orthorhombic Y3Pd2Zn9 (Immm)
functional: r2SCAN, quasi-harmonic to first order, at constant pressure, with the electrons' part, if any
r2SCAN isobaric heat capacity at 300 K: 350 J/(mol K)

Co2Ga2Ge (P-3m1), (10-10) surface, 6.8 Å film
functional: PBEsol+DMFT
Sommerfeld coefficient γ: 13.650 mJ/(mol K²)

tetragonal FeS (P4/nmm), ε_[100] = +1%, uniaxial
functional: PBEsol+DMFT
Sommerfeld coefficient γ: 3.188 mJ/(mol K²)
expt.: FeS (P4/nmm): Sommerfeld coefficient 3.8 mJ/(mol K²) (from 0.4 to 15 K, from the heat capacity, on crystals)

MoCr2Pt8 (C2/m)
functional: r2SCAN meta-GGA
energy above the hull (EAH): 40 meV/atom
energy of cohesion: 5.59 eV/atom
Fermi-level density of states: 0.84 per eV per atom
bare Sommerfeld coefficient: 21.9 mJ/(mol K²)
density: 17.76 g/cm³
SOC-corrected formation energy: -0.299 eV/atom

rhombohedral NaSr3TaO6 (R-3c)
functional: r2SCAN meta-GGA
molar heat capacity at constant volume at 50 K: 44 J/(mol K)
molar heat capacity at constant volume at 100 K: 114 J/(mol K)
molar heat capacity at constant volume at 200 K: 194 J/(mol K)
molar heat capacity at constant volume at 298 K: 229 J/(mol K)
molar heat capacity at constant volume at 600 K: 261 J/(mol K)
molar heat capacity at constant volume at 1000 K: 270 J/(mol K)

orthorhombic LaNiSn2 (Cmcm), +1.6% biaxial strain parallel to (001)
functional: PBEsol+DMFT
Sommerfeld coefficient γ: 5.120 mJ/(mol K²)

a-Al0.49Si0.33B0.18O0.85N0.543
functional: r2SCAN+rVV10
remark: a learned potential made the glass
lattice vibrational entropy at 300 K: 1.44 k_B per atom
zero-point energy (ZPE): 105 meV/atom

hexagonal MgAl3 (P63/mmc)
functional: r2SCAN meta-GGA
energy above the hull (EAH): 39 meV/atom
energy of cohesion: 3.09 eV/atom
Fermi-level density of states: 0.39 per eV per atom
bare Sommerfeld coefficient: 3.72 mJ/(mol K²)
density: 2.53 g/cm³

rhombohedral Sc4C2Bi (R-3m)
functional: r2SCAN meta-GGA
energy above the hull (EAH): 61 meV/atom
energy of cohesion: 5.48 eV/atom
Fermi-level density of states: 0.30 per eV per atom
bare Sommerfeld coefficient: 4.90 mJ/(mol K²)
density: 5.28 g/cm³
SOC-corrected formation energy: -0.664 eV/atom

Ir3Ga2S2 (R-3m)
functional: r2SCAN meta-GGA
energy above the hull (EAH): 150 meV/atom
energy of cohesion: 5.05 eV/atom
Fermi-level density of states: 0.50 per eV per atom
bare Sommerfeld coefficient: 8.33 mJ/(mol K²)
density: 11.47 g/cm³
SOC-corrected formation energy: -0.323 eV/atom

TiV (Pm-3m), double counting: fixed, bands: pbesol, kelvin: 600
functional: PBEsol+DMFT at 600 K with a fixed double counting
relative DMFT spectral weight of the magnetic ions at the poorer gap edge (taken as 0 for no gap or a gap set by a wide band): 0.00 %
electronic heat capacity coefficient by DMFT: 18.4 mJ/(mol K²)
expt.: V0.5Ti0.5 (alloy, bcc, Im-3m): Sommerfeld coefficient 10.8 mJ/(mol K²) (normal state)

CoPtSi4 (R-3m)
functional: PBEsol+DMFT
Sommerfeld coefficient γ: 2.658 mJ/(mol K²)

tetragonal CrMn5Fe2 (I4/mmm)
functional: r2SCAN meta-GGA
energy above the hull (EAH): 39 meV/atom
energy of cohesion: 3.58 eV/atom
Fermi-level density of states: 0.36 per eV per atom
bare Sommerfeld coefficient: 6.88 mJ/(mol K²)
density: 6.88 g/cm³

Ag3Sn in which Cu and Al respectively replace 4 of 18 Ag and 1 of 6 Sn atoms
functional: r2SCAN meta-GGA
remark: it fails the test of stability
ΔV/V on formation from the elements: -4.97 %
formation enthalpy: 0.0180 eV/atom
energy relative to competing phases: 0.065 eV/atom

galena (PbS), temperature: 300
functional: self-consistent phonons (a learned potential corrected by r2SCAN, on DFT's structure as the potential relaxed it when warm)
lattice vibrational entropy at T = 300 K (SCPH, ML force field corrected to r2SCAN): 90.4 J/(mol K)
lowest temperature of dynamical stability from SCPH with an r2SCAN-corrected MLIP: 0.0 K
degree of anharmonicity σ at 300 K from SCPH with a machine-learned potential corrected to r2SCAN, neglecting zero-point vibrations: 0.37
expt.: standard entropy 91.2 J/(mol K) (298.15 K, evaluated compilation)

La8RhIr4 (R-3m)
functional: r2SCAN meta-GGA
energy above the hull (EAH): 32 meV/atom
energy of cohesion: 5.73 eV/atom
Fermi-level density of states: 0.71 per eV per atom
bare Sommerfeld coefficient: 21.7 mJ/(mol K²)
density: 8.05 g/cm³
SOC-corrected formation energy: -0.667 eV/atom